Q: What does r2SCAN give for the La-Ce-Th compound La3Ce4Th4 (I4/mmm, tetragonal)?
A: The shear modulus is 28.1 GPa and the Young's modulus is 67.6 GPa.

Task: estimate the r2SCAN, averaged at 300 K result for SrCu2SiSe4 (I222, orthorhombic).
Answer: mean hole mass 0.439 mₑ

Q: What does Boltzmann equation in PET-MAD, on a structure that the potential relaxed and DFT didn't give for ordered Rb0.5K0.5O (C2/c, monoclinic) (temperature: 300)?
A: The mean lattice thermal conductivity at 300 K by the Boltzmann equation in a learned potential is 1.35 W/(m K), the lattice thermal conductivity in its best direction at 300 K by the Boltzmann equation in a learned potential is 1.61 W/(m K), the lattice thermal conductivity in its worst direction at 300 K by the Boltzmann equation in a learned potential is 1.13 W/(m K), the ratio of the best direction's lattice thermal conductivity to the worst's at 300 K by the Boltzmann equation in a learned potential is 1.42, the mean lattice thermal conductivity with one isotope of each element at 300 K by the Boltzmann equation in a learned potential is 1.36 W/(m K) and the mean width of the phonons, as a share of their frequency, at 300 K by the Boltzmann equation in a learned potential is 7.9 %.

Task: estimate the r2SCAN result for the Gd-Hg-In compound GdHgIn6 (Fm-3m, cubic).
Answer: formation energy -0.22 eV/atom

Q: What does HSE06 give for Nd2Ti2O7 (I4/mmm) (remark: 4f levels left out)?
A: The calculated band gap is 3.87 eV.

Q: What does r2SCANh give for BaMg2P2 (barium magnesium phosphide) (P-3m1, trigonal) (in the unit cell of BaCd2P2)?
A: The calculated band gap is 1.97 eV.

Q: What does r2SCAN give for α-hafnium (under +1.5% shear between [0001] and [11-20])?
A: The lowest optical phonon at the zone centre (negative if imaginary) is 85.76 cm⁻¹.

Q: What does rev-vdW-DF2 give for InSnSeCl (Pmn2_1, orthorhombic)?
A: The formation energy is -0.72 eV/atom.

Task: estimate the r2SCAN+rVV10 result for K2NbOBr5 (Imm2, orthorhombic).
Answer: magnetic moment 0.00 μB/atom

Q: What does PBEsol give for ordered Hf0.25Zr0.25Ti0.5O2 (Pm, monoclinic) (under +4.5% shear between [001] and [010])?
A: The calculated smallest direct gap is 3.429 eV.

Task: estimate the r2SCAN result for BaCd2 (P63/mmc).
Answer: density 6.68 g/cm³, energy above competing phases 33 meV/atom, cohesive energy 1.74 eV/atom and states at Fermi level 0.73 per eV per atom

Q: What does r2SCAN give for RbBiO3 (rubidium bismuth oxide) (Pm-3m, cubic)?
A: The formation energy is -1.18 eV/atom.

Task: estimate the Boltzmann equation in PET-OMat (on a structure that the potential relaxed and DFT didn't) result for actinium triiodide (AcI3) (P6_3/m, hexagonal) (temperature: 300).
Answer: mean lattice thermal conductivity at 300 K by the Boltzmann equation in a learned potential 0.70 W/(m K), lattice thermal conductivity in its best direction at 300 K by the Boltzmann equation in a learned potential 1.00 W/(m K), lattice thermal conductivity in its worst direction at 300 K by the Boltzmann equation in a learned potential 0.50 W/(m K), ratio of the best direction's lattice thermal conductivity to the worst's at 300 K by the Boltzmann equation in a learned potential 2.08, mean lattice thermal conductivity with one isotope of each element at 300 K by the Boltzmann equation in a learned potential 0.70 W/(m K) and mean width of the phonons, as a share of their frequency, at 300 K by the Boltzmann equation in a learned potential 3.4 %

Q: What does r2SCAN+rVV10 give for Li2AgAs (P63/mmc)?
A: The density is 4.87 g/cm³, the energy above competing phases is 18 meV/atom, the cohesive energy is 2.90 eV/atom and the states at Fermi level is 0.05 per eV per atom.

Q: What does PBEsol give for frankdicksonite (barium fluoride) (ε_biax = -3% in the (111) plane)?
A: The calculated band gap is 6.83 eV.
When unstrained BaF2 (Fm-3m) is measured, the band gap is 10.6 eV (probably a direct gap, at 298 K, by two-photon absorption).

Task: estimate the r2SCAN result for Ni2P3S (P-1, triclinic).
Answer: density 4.40 g/cm³ and cohesive energy 4.15 eV/atom

Task: estimate the r2SCAN result for Mg2RuGe (magnesium ruthenium germanide) (F-43m, cubic).
Answer: width of the hyperbolic range of photon energy 0.00 eV, chroma C* 14, lightness L* 73, redness a* 3, yellowness b* 14 and least plasma energy over polarisations 5.56 eV

Q: What does r2SCAN give for Li3TaS4 (lithium tantalum sulfide) (C2, monoclinic)?
A: The formation energy is -1.37 eV/atom.

Task: estimate the r2SCAN0 result for KMgBe3F9 (potassium magnesium beryllium fluoride) (R3, rhombohedral).
Answer: formation energy -3.64 eV/atom

Q: What does LDA give for Nb2O5 (Pmmn)?
A: The calculated band gap is 1.79 eV.
Experiment gives Nb2O5 (orthorhombic T-phase, Pbam) a band gap of 3.42 eV (powder, UV-vis spectroscopy).

Q: What does PBEsol give for bcc metallic lithium (ε_biax = -1.5% in the (001) plane)?
A: The volume is 20.2 Å³/atom.
Measurements on unstrained Li (Im-3m) find a volume of 21.05 Å³/atom (20 K, diffraction).

Q: What does PBEsol give for the Pt-Al compound Pt2Al3 (P-3m1, trigonal) (under biaxial strain of +3% in the (0001) plane, other dimensions fixed)?
A: The resistivity from phonons at 300 K (in the basal plane) is 6.629 μΩ cm, the resistivity from phonons at 300 K (along c) is 11.37 μΩ cm, the electron-phonon coupling constant λ is 0.196 and the electrons' mean free path at 300 K is 23.71 nm.

Q: What does r2SCAN give for Ti4VS5 (titanium vanadium sulfide) (P-6m2, hexagonal) (without spin polarization)?
A: The volume is 14.5 Å³/atom.

Q: What does r2SCAN give for Cm2Ti2O7 (Fd-3m)?
A: The density is 8.57 g/cm³ and the cohesive energy is 6.83 eV/atom.

Q: What does GFN1-xTB (tight binding) give for GeC (R-3m) (+2.4% uniaxial strain along [0001], other dimensions held)?
A: The calculated smallest direct gap is 0.887 eV.

Task: estimate the r2SCAN result for KBiTi2O6 (potassium bismuth titanium oxide) (Amm2, orthorhombic).
Answer: magnetic moment 0.00 μB/atom

Task: estimate the PBE result for ordered In0.5Ga0.5N (P-4m2, tetragonal).
Answer: hole mass (harmonic mean over directions) 0.127 m_e

Task: estimate the MACE-MPA-0 (machine-learned potential) result for Na4MnSiF12 (R-3m, rhombohedral) (remark: without LO-TO splitting).
Answer: highest zone-center phonon 739 cm-1

Task: estimate the PBEsol result for tetragonal lanthanum dicarbide (I4/mmm, tetragonal) (+1% uniaxial deformation along [110]).
Answer: lattice constant a 3.906 Å, lattice constant c 6.526 Å, density 5.436 g/cm³, mean distance to the nearest neighbour 1.735 Å, shortest distance from La to its first shell of neighbours 2.616 Å and longest distance from La to its first shell of neighbours 2.854 Å
In the lab, unstrained LaC2 (body-centred tetragonal, I4/mmm) shows a = 3.94, c = 6.572 Å. In the lab, unstrained LaC2 (tetragonal, I4/mmm) shows a density of 5.29 g/cm³ (298 K).

Task: estimate the r2SCAN result for NbMoCSi (P3m1, trigonal) (in the unit cell of WMoCSi).
Answer: density of states within about 0.2 eV of the Fermi level 0.667 states/eV per atom, mean Fermi velocity 2.751 10⁵ m/s, Drude plasma energy (mean over directions) 3.640 eV, Drude plasma energy (in the basal plane) 3.543 eV, Drude plasma energy (along c) 3.828 eV and resistivity times mean free path, ρλ (mean over directions) 11.56 10⁻¹⁶ Ω m²

Q: What does r2SCAN give for the Hf-Mn-Ni-Be compound HfMnNi2Be2 (Cmmm, orthorhombic)?
A: The density is 8.60 g/cm³, the cohesive energy is 4.75 eV/atom and the states at Fermi level is 0.45 per eV per atom.

Task: estimate the r2SCAN+rVV10 result for LiCrSn2Se6 (lithium chromium tin selenide) (P-31m, trigonal).
Answer: electron effective mass 0.77 m_e